First-principles data

AuGaLaNi3 [P2/m, monoclinic]
functional: r2SCAN
remark: metallic, and in good metals electrons carry most of the heat
ratio of bulk modulus to shear modulus: 2.59
longitudinal wave velocity: 4.45 km s⁻¹
transverse sound velocity: 2.25 km s⁻¹
mean sound speed: 2.52 km s⁻¹
Debye temperature: 297 K
minimum lattice thermal conductivity: 0.78 W/(m K)

AgLaPdSn2 [P4/nmm, tetragonal]
functional: r2SCAN
intraband plasma frequency: 4.62 eV
rms band velocity at the Fermi level: 7.19 ×10⁵ m/s
interconnect figure of merit ρλ: 17.4 ×10⁻¹⁶ Ω m²
minimum plasma energy ħω_p: 3.78 eV
max. plasma freq.: 4.99 eV
figure of merit ρλ along the optimal transport axis: 14.6 ×10⁻¹⁶ Ω m²

MgSe4Y2 spinel
functional: r2SCAN+rVV10
electron DOS mass m_de: 0.39 m0
effective density of states for electrons at T = 300 K: 6.2e+18 cm⁻³
energy offset of the second conduction band from the first: 0.50 eV
effective mass of holes: 1.0 m0
m*_DOS,h: 2.3 m0
effective density of states at the valence band edge at 300 K: 8.8e+19 cm⁻³

BBrF4Sr [Pmn21, orthorhombic]
functional: r2SCAN
valence-band separation E_v1 − E_v2: 0.00 eV

HfNbB2 [Amm2]
functional: r2SCAN
maximum ρλ over the transport axes: 23.1 ×10⁻¹⁶ Ω m²

NdPO4 [P21/c]
functional: r2SCAN
volume per atom: 12.3 Å3/atom
expt.: volume = 12.14 Å³/atom (diffraction)

AlCuP2S6 [R3, rhombohedral]
functional: r2SCAN+rVV10 and r2SCAN
maximum longitudinal piezoelectric modulus e: 0.19 C/m2
largest longitudinal piezoelectric charge coefficient: 4.0 pC/N
max. piezo charge constant d (shear mode): 7.8 pC/N
unsigned hydrostatic piezo coefficient d_h: 2.2 pC/N
maximum g_33 over all directions: 66.4 mV m/N
largest electromechanical coupling k_t²: 0.7 %

ZrNi6Al [P4/mmm], at 16 GPa
functional: HSE06
computed energy band gap: 0.00 eV

Bi2IO4Y [P4/mmm, tetragonal], at a temperature of 300 K
functional: r2SCAN
median group velocity of heat-carrying phonons along the direction of highest thermal conductivity: 1.7 km s⁻¹
median lifetime of heat-carrying phonons along the direction of highest thermal conductivity: 10 ps

Ca3VN3 [Cmcm], (001) surface, ending in Ca3VN3 over Ca3VN3, from the bulk band edges
functional: HSE06
surface ionisation energy: 3.75 eV

Ag2BeSiTe4 [I-4, tetragonal], neutral Ag vacancy defect (v_Ag), Wyckoff position 2a at (0, 0, 0), Ag-rich limit
functional: r2SCAN+rVV10
formation energy of the unrelaxed defect: 0.76 eV

MgV2O2F6 [P1]
functional: derived from the RPA on the spins' coupling (on r2SCAN+U's orbitals)
remark: too small to rank the orders
E_FM − E_AFM for the lowest antiparallel configuration (RPA): 0.1 meV per magnetic atom

BaN2Ta [R-3m, rhombohedral]
functional: PBEsol+SOC
remark: doubtful: it includes the strain energy of another functional's geometry
heat of formation: -1.06 eV per atom

Nb4Ir4Ga2BiSb [I-4]
functional: r2SCAN
hole eff. mass (directional harmonic avg.): 0.459 m0

F6LiScTl2 [Fm-3m, cubic]
functional: r2SCAN
electron DOS mass m_de: 1.1 m0
effective density of states for electrons at T = 300 K: 2.8e+19 cm⁻³
energy offset of the second conduction band from the first: 0.81 eV
effective mass of holes: 1.6 m0
m*_DOS,h: 9.8 m0
effective density of states at the valence band edge at 300 K: 7.8e+20 cm⁻³

Au2Ge2Np [I4/mmm, tetragonal]
functional: PBEsol
remark: not the ground state
magnetic moment per atom: 0.82 μB per atom

SrAgSi [P-6m2]
functional: r2SCAN
maximum ρλ over the transport axes: 19.6 ×10⁻¹⁶ Ω m²

AlAuNi2 [Pmmn, orthorhombic]
functional: r2SCAN
intraband plasma frequency: 4.83 eV
rms band velocity at the Fermi level: 5.23 ×10⁵ m/s
interconnect figure of merit ρλ: 11.5 ×10⁻¹⁶ Ω m²
minimum plasma energy ħω_p: 4.37 eV
max. plasma freq.: 5.15 eV
figure of merit ρλ along the optimal transport axis: 9.87 ×10⁻¹⁶ Ω m²

BaIrP2Rh [I-4m2, tetragonal]
functional: r2SCAN
lattice constant a: 3.940 angstrom
cell length c: 12.81 angstrom
theoretical density: 8.258 g/cm^3
average distance from each atom to its closest neighbor: 2.558 angstrom
closest atom–atom distance: 2.351 angstrom

LaInS2 [P63/mmc]
functional: r2SCAN+rVV10
average net Bader charge per La atom: 1.89 e
average net Bader charge per In atom: 0.66 e
average net Bader charge per S atom: -1.28 e

GaHSe [P1, triclinic]
functional: rev-vdW-DF2
lowest optical phonon frequency at Γ (imaginary shown as negative): 43.80 1/cm

CoNiPd2 [P4/mmm, tetragonal]
functional: SevenNet-l3i5 (machine-learned potential)
lowest optical phonon frequency at Γ (imaginary shown as negative): 102.5 1/cm

Ag2AsS3 [Imm2, orthorhombic], under biaxial strain of -3% in the (100) plane
functional: HSE06
remark: doubtful: it relaxed to a cell whose proportions differ from the given one's by over 8%
lowest optical phonon frequency at Γ (imaginary shown as negative): 40.12 1/cm

O9TiV3 [Cc, monoclinic]
functional: r2SCAN+U
volume per atom: 15.4 Å3/atom

Ba6FS15Ti5 [C2221, orthorhombic]
functional: r2SCAN
hole effective mass along [001]: 2.2 m0
effective hole mass parallel to b: 2.3 m0
hole effective mass along a: 2.8 m0

BiC2GaZr4 [P-6m2, hexagonal]
functional: r2SCAN
zirconium 4d density of states at the Fermi energy per eV per zirconium atom: 0.39
gallium 4s density of states at the Fermi energy per eV per gallium atom: 0.018
gallium 4p density of states at the Fermi energy per eV per gallium atom: 0.14
carbon 2p density of states at the Fermi energy per eV per carbon atom: 0.043
bismuth 6s density of states at the Fermi energy per eV per bismuth atom: 0.020
bismuth 6p density of states at the Fermi energy per eV per bismuth atom: 0.39

NbPd6Ag5 [Cmmm]
functional: r2SCAN
unscreened intraband plasma energy: 4.11 eV
minimum unscreened ħω_p over polarizations: 3.50 eV
localized surface plasmon resonance quality factor −ε_1/ε_2 at 633 nm: 0.13
opaque-surface solar absorptance α_sol: 37 %
T_lum (film thickness 10 nm): 14 %
width of the hyperbolic region: 0.00 eV

TeO3(01-12) grown on hexagonal GaN(10-10)
functional: r2SCAN+rVV10
W_sep: 1.90 J m-2
shortest nearest-neighbor distance across the interface: 1.80 angstrom
interfacial dipole: 2.97 eV

monoclinic La2O7Ti2
functional: revPBE
total (electronic + ionic) dielectric constant: 59.9
expt.: static permittivity = 50 (ceramic)

Al4S2Se3 [C2/m, monoclinic]
functional: r2SCAN
theoretical density: 3.852 g/cm^3
average distance from each atom to its closest neighbor: 2.491 angstrom
lattice constant a: 12.41 angstrom
unit cell dimension b: 3.661 angstrom
cell length c: 9.097 angstrom
conventional unit-cell parameter β: 121.5 °

MnAs2O6 [P-31m]
functional: r2SCAN+U
hull distance: 0.0 meV atom⁻¹
theoretical density: 5.29 g/cm^3

cubic F6GaKRb2, holes
functional: r2SCAN + spin-orbit coupling
remark: The holes are so heavy that they may hop rather than move in bands, which the calculation assumes
absolute Seebeck coefficient S(T = 300 K) at doping level N = 1e+18 cm⁻³: 854 μV K⁻¹
absolute Seebeck coefficient S(T = 300 K) at doping level N = 1e+19 cm⁻³: 655 μV K⁻¹
absolute Seebeck coefficient S(T = 300 K) at doping level N = 1e+20 cm⁻³: 457 μV K⁻¹
absolute Seebeck coefficient S(T = 300 K) at doping level N = 1e+21 cm⁻³: 258 μV K⁻¹